Simulation summary

[r2SCAN+D3(BJ)] AuS₂TaO₇ in Cmcm, orthorhombic, on the lattice of AgS2TaO7: 50th-percentile optical transition energy = 7.530 eV
[r2SCAN with HSE06's shift] amorphous Si66B27Ba7 oxynitride with 19% N (remark: a learned potential made the glass): calculated E_Tauc = 5.50 eV, n at 633 nm = 1.583
[r2SCAN+U] BaNiSe₂O₆ in Pnma, orthorhombic: electron occupation of the 2p subshell per oxygen atom = 5.0, O 2p-band center vs. VBM (occupied states) = -2.79 eV
[r2SCAN+rVV10] β-Ag₂MoO₄(111) on rhombohedral YOF(0001): work of separation = 0.57 J/m^2, shortest distance across the interface = 2.45 Å, interface dipole (ID) = 0.01 eV
[r2SCAN with HSE06's shift] AsTeSe glass (atomic ratio As:Te:Se = 26:28:46) (remark: a learned potential made the glass; this method failed a lab check: Tauc gap, between like materials): calculated E_Tauc = 1.068 eV
[r²SCAN] Bi₂Si₂O₇(1 1 0) in C2/m, monoclinic, O-terminated, with O and Bi beneath: outward relaxation of surface O atoms relative to the slab center = -0.56 Å
[r²SCAN] Ba2CuO2F in R-3m, -1% biaxial strain in the (0001) plane: lowest optical phonon frequency at Γ (imaginary shown as negative) = 47.52 cm^-1, ⟨ε∞⟩ = 3.499, zero-frequency electronic refractive index (directional average) = 1.871, optical birefringence (extraordinary minus ordinary) = -0.140
[HSE] magnesium cyanamide(112̄0) in R3̄m, rhombohedral, 4.9 Å film: avg. NN distance rNN = 1.426 Å, film thickness (nucleus to nucleus) = 3.345 Å, shortest nearest-neighbor distance = 1.213 Å
[r2SCAN+rVV10] I41/amd Mo2N(001) on I4/mmm TiAl3(001): work of separation = 3.70 J/m^2, shortest distance across the interface = 2.11 Å, Φ(Mo₂N) − Φ(TiAl₃) = -0.60 eV
[r²SCAN] NbRaF₆ in C2/m, monoclinic: VB effective density of states at room temperature = 2.6e+21 per cm³
[r²SCAN] low-temperature monoclinic barium bismuthate in P2₁/c, monoclinic: average volume per atom = 16.6 Å3/atom [lab value: volume 16.36 Å³/atom (diffraction)]
[r2SCAN+rVV10] Sr₄As₂Te in Fd3̄m, cubic: isochoric specific heat capacity (298 K) = 0.271 kJ/(kg K)
[r2SCAN+D3(BJ)] Si₂SSe₃ in Cm, monoclinic: electron effective mass m* = 0.78 m_e
[r²SCAN] Pu₂O₂CN₂ in P3̄m1, trigonal: absolute value of the spin moment μS at the Pu site (SOC included) = 4.18 μ_B
[r²SCAN] Ag3Au3Sn2 in C2/m: electron occupation of the 5p subshell per tin atom = 2.8, normalized first moment of the occupied Sn 5p projected density of states about EF = -3.95 eV
[GGA-PBEsol] silver metaborate(1 1 0) in I4̄2d, tetragonal, 8.2 Å film: surface ionization potential (IP) = 5.83 eV
[r2SCAN+rVV10] Ca4Pt3Bi8 in P-4m2: real permittivity ε′ at 633 nm = -13, ε″(633 nm) = 8.7
[r²SCAN] GaSc₂N in R3̄m, rhombohedral: (1/ρ)(dρ/dT) at room temperature = 0.38 % per K, volume resistivity at 77 K = 5.3 uOhm cm, 8 nm wire resistivity at room temperature along the best of three axes = 39 uOhm cm, current-weighted electron mean free path at room temperature = 4.4 nm, Drude lifetime τD at room temperature = 7.5 fs, κe (Wiedemann–Franz, 300 K) = 23 W m⁻¹ K⁻¹
[r²SCAN] Rb4KH5 in R-3m, -2% biaxial strain in the (0001) plane: lowest optical phonon frequency at Γ (imaginary shown as negative) = 34.53 cm^-1, ⟨ε∞⟩ = 2.656, zero-frequency electronic refractive index (directional average) = 1.630, optical birefringence (extraordinary minus ordinary) = 0.003
[r²SCAN] ZnRh₂YCa(0 1 1) in Imm2, orthorhombic, terminated by half a plane of Zn, with Rh and Ca beneath: work function = 3.46 eV
[r2SCAN+rVV10] chalcopyrite AGSe: bulk elastic modulus = 60 GPa [lab value: bulk modulus 65 GPa (chalcopyrite)]
[GAM] CuScTe₂ in P4̄2₁m, tetragonal: lowest optical phonon frequency at Γ (imaginary shown as negative) = 11.83 cm^-1
[r²SCAN] WSrON₂ in Pca2₁, orthorhombic, at 600 K: frequency ω at which the normalized cumulative κL of 100 nm grains reaches 50% = 89 cm^-1, frequency ω at which the normalized cumulative κL of 100 nm grains reaches 90% = 453 cm^-1
[r²SCAN] SnPdK in C2/m, monoclinic: ε2 at 3 eV excluding the intraband (Drude) term = 5.9, ε2 at 5 eV excluding the intraband (Drude) term = 4.1
[PET-MAD-S 1.6 (machine-learned potential)] CuCsI₂ in P4/nmm, tetragonal: lowest optical phonon frequency at Γ (imaginary shown as negative) = -47.85 cm^-1
[GW (G₀W₀@r2SCAN)] Ga₂PAs in Pmc2₁, orthorhombic: calculated energy gap = 1.84 eV [lab value: GaP0.5As0.5 (alloy, F-43m): band gap 2.05 eV]
[HSE] Sc2ZrTe4 in C2/m: calculated energy gap = 0.00 eV
[r²SCAN] In₅AgTi₄ in P4/mmm, tetragonal (remark: metallic, and in good metals electrons carry most of the heat): bulk modulus divided by modulus of rigidity = 1.77, longitudinal sound velocity vL = 4.58 km/s, transverse acoustic velocity = 2.60 km/s, mean sound speed = 2.89 km/s, ΘD = 321 K, minimal lattice thermal conductivity (k_min) = 0.76 W m⁻¹ K⁻¹
[Boltzmann equation in r2SCAN] 10H-zinc sulphide: relative coherence contribution to the lattice thermal conductivity at room temperature (BTE, r2SCAN) = 1.59 %, κL,max/κL,min at room temperature (r2SCAN, BTE) = 1.32, smallest principal value of the lattice thermal conductivity tensor at room temperature from the Boltzmann transport equation with r²SCAN = 22.91 W m⁻¹ K⁻¹, mean fractional phonon linewidth at room temperature from r²SCAN Boltzmann transport calculations = 1.79 %, orientation-averaged phonon thermal conductivity at room temperature from r²SCAN Boltzmann transport calculations = 27.76 W m⁻¹ K⁻¹, direction-averaged κL (r2SCAN, 300 K, 20 nm grains) = 3.88 W m⁻¹ K⁻¹ [lab value: ZnS (cubic, F-43m): thermal conductivity 0.27 W/(cm K) (300 K)]
[GGA-PBEsol] Co₃Ta₃C in Fd3̄m, cubic: maximum local moment m_max = 0.80 μ_B, μ_0M_s = 0.15 T, magnitude of the spin polarisation P at the Fermi energy = 43 %, E(lowest non-FM order) − E(FM) = 12 meV per magnetic atom
[r²SCAN] CoCeGe in P4/nmm, tetragonal: wavelength of the dip in R(λ) = 460 nm, minimum reflectance of the dip = 38 %
[r²SCAN] AuPt₂CaB in P4/nmm, tetragonal: ΔEf = -0.64 eV/atom